zincblende indium antimonide (F-43m); DFT-PBEsol; volume: 34.7 Å³/atom; vs experiment: volume = 33.98 Å³/atom (diffraction)